When C10H8CdN6S2 [Cmce] is calculated with r2SCAN+rVV10, the theoretical layer band gap is 2.22 eV and the theoretical layer least direct gap is 2.27 eV.
We ran r2SCAN meta-GGA on BiCaPd14 [P4/mmm] and found that its states at Fermi level with spin-orbit coupling is 1.13 per eV per atom.
We ran r2SCAN+U on LiO4Ti2 [P2/m] and found that its volume is 10.7 Å³/atom. As measured, LiO4Ti2 (Fd-3m) has a volume of 10.55 Å³/atom (diffraction).
We ran BEEF-vdW on SrScPt2Zn [I-4m2] and found that its formation energy is -0.89 eV/atom.
We ran r2SCAN meta-GGA on a neutral O vacancy in Ti5Nb2O14 [Cmmm] (O-rich) and found that its formation energy is 5.55 eV.
We ran DFT (PBEsol) on CoFe6Pt2Ru [P4mm] and found that its density of states within about 0.2 eV of the Fermi level is 0.921 states/eV per atom, its spin polarisation near the Fermi level is -27.90 % and its largest spin moment on one atom is 2.884 μB.
When AuNTi2V [P4/mmm] is calculated with r2SCAN meta-GGA, the interband ε2 (3 eV) is 13 and the interband ε2 (5 eV) is 7.8.
We ran r2SCAN+rVV10 on Tl2PuSbSe4 [P2/m] and found that its magnetic moment is 0.00 μB/atom.